| crystal | case | theory | volume [Å^3/atom] | expt. |
|---|---|---|---|---|
| 2H-molybdenum ditelluride | uniaxial strain ε = +0.5% along [11-20] | rev-vdW-DF2 | 25.7 | unstrained MoTe2 (P63/mmc): volume 24.96 Å³/atom (diffraction) |